SrLaRh$_2$N$_2$ (space group P$\bar{4}$m2, No. 115) by PET-OMat-S (machine-learned potential) -> B$_0$ 104 GPa
Sc$_7$Te (space group Cmcm, No. 63) by DFT (r2SCAN) -> B$_0$ 62 GPa
ScNb2Zn6 (space group P6/mmm) by DFT (r2SCAN) -> B$_0$ 125 GPa
V$_2$Pt$_9$In (space group P4/mmm, No. 123) by DFT (r2SCAN) -> B$_0$ 240 GPa
CuInTiSe2S (space group Cmcm) by DFT (r2SCAN) -> B$_0$ 41 GPa
MgCdSn$_2$P$_4$ (space group I$\bar{4}$, No. 82) by DFT (PBEsol) -> B$_0$ 63 GPa
CsRbCu$_2$S$_2$ (space group P2$_1$/m, No. 11) by r2SCAN+rVV10 -> B$_0$ 21 GPa
rhombohedral B4C (space group R-3m) by r2SCAN0 -> B$_0$ 243 GPa; vs experiment: bulk modulus = 241 GPa (polycrystal, 295 K, ultrasonic pulse-echo overlap)
wurtz-kesterite Li$_2$ZnSnSe$_4$ by DFT (r2SCAN) -> B$_0$ 35 GPa
Sr$_2$OIF (space group Cmme, No. 67) by r2SCAN+rVV10 -> B$_0$ 33 GPa
Y5Ru2Zn (space group I4/mcm) by DFT (r2SCAN) -> B$_0$ 60 GPa
MoPt$_2$Au (space group P4/mmm, No. 123) by SevenNet-l3i5 (machine-learned potential) -> B$_0$ 158 GPa